Calculated properties

With r²SCAN+rVV10, we obtain for clinopyroxene MgGeO<sub>3</sub> (C2/c, #15) a density of 4.47 g/cm³, an energy above competing phases of 11 meV/atom and a cohesive energy of 5.27 eV/atom. Experiment gives MgGeO3 (ilmenite, R-3) a density of 4.97 g/cm³.

Calculations on rhombohedral Y<sub>8</sub>NiSe<sub>4</sub>S<sub>3</sub> (R-3m, #166) with r2SCAN yield a reflectance (450 nm) of 20 %, a reflectance (550 nm) of 26 %, a reflectance (633 nm) of 41 % and a reflectance (650 nm) of 43 %.

With r2SCAN, we obtain for tetragonal RbLiZnO<sub>2</sub> (I-4m2, #119) a bulk modulus of 56 GPa.

Calculations on orthorhombic La<sub>2</sub>Mg<sub>4</sub>RuIr (Amm2, #38) with r2SCAN yield an absorption of a small sphere in water (400 to 700 nm) of 18 μm²/μm³ and an absorption of a small sphere in water (700 to 1350 nm) of 6.1 μm²/μm³.

Calculations on monoclinic InTe<sub>2</sub>Se (P2<sub>1</sub>/m, #11) (at 300 K) with r²SCAN+rVV10 (remark: metallic, and in good metals electrons carry most of the heat; the lattice part leaves out scattering by electrons, so may be too high) yield a lattice thermal conductivity within one 100 nm grain (a) of 2.0 W/(m K), a lattice thermal conductivity within one 100 nm grain (b) of 2.0 W/(m K) and a lattice thermal conductivity within one 100 nm grain (c) of 0.32 W/(m K).

With r²SCAN+rVV10, we obtain for trigonal C<sub>8</sub>HF<sub>7</sub>N<sub>2</sub> (P3<sub>2</sub>, #145) an energy above hull of 268 meV/atom, a cohesive energy of 5.21 eV/atom and a density of 2.08 g/cm³.

Calculations on TiAl3-type VPt<sub>3</sub> with PBEsol yield a lattice constant a of 3.840 Å, a lattice constant c of 7.808 Å, a density of 18.35 g/cm³, a mean distance to the nearest neighbour of 2.715 Å and a mean distance from Pt to its 12 nearest neighbours of 2.731 Å. Experiment gives it a = 3.846, c = 7.796 Å.

With r²SCAN+rVV10, we obtain for Ba2In2Sb2P (P-1) a nearest neighbours (In–P) of 2.58 Å, a nearest neighbours (In–Sb) of 2.98 Å and a nearest neighbours (Ba–P) of 3.13 Å.

Calculations on Tl3Pb2PuTe6 (C2/m) with r²SCAN+rVV10 yield a largest spin moment within a sphere of 4.63 μB.

Calculations on tetragonal Fe<sub>6</sub>Sn<sub>2</sub>N (I4/mmm, #139) with r2SCAN yield a magnetic moment of 0.00 μB per atom.

With r²SCAN+D3(BJ), we obtain for Pt3STeSe4 (P1, #1) a volume of 21.2 Å³ per atom.

Calculations on tetragonal WPd<sub>3</sub> (I4/mmm, #139) with r2SCAN yield a density of 14.14 g/cm³, an energy above competing phases of 96 meV/atom, a cohesive energy of 5.06 eV/atom and a states at Fermi level of 0.64 per eV per atom.

Calculations on orthorhombic HfVFe (Imma, #74) with r²SCAN with spin–orbit coupling yield an orbital moments (spins along a, Hf) of -0.002 μB.

With r2SCAN, we obtain for hexagonal ErPdIn (P-62m, #189) a plasma energy (a) of 3.0 eV and a plasma energy (c) of 5.3 eV.

With r²SCAN+rVV10, we obtain for In2TeS5 (P-1) a volume of 24.3 Å³ per atom.

Calculations on La2Ir (P42/mnm) with r2SCAN yield an absorption of a small sphere in water (400 to 700 nm) of 19 μm²/μm³ and an absorption of a small sphere in water (700 to 1350 nm) of 4.5 μm²/μm³.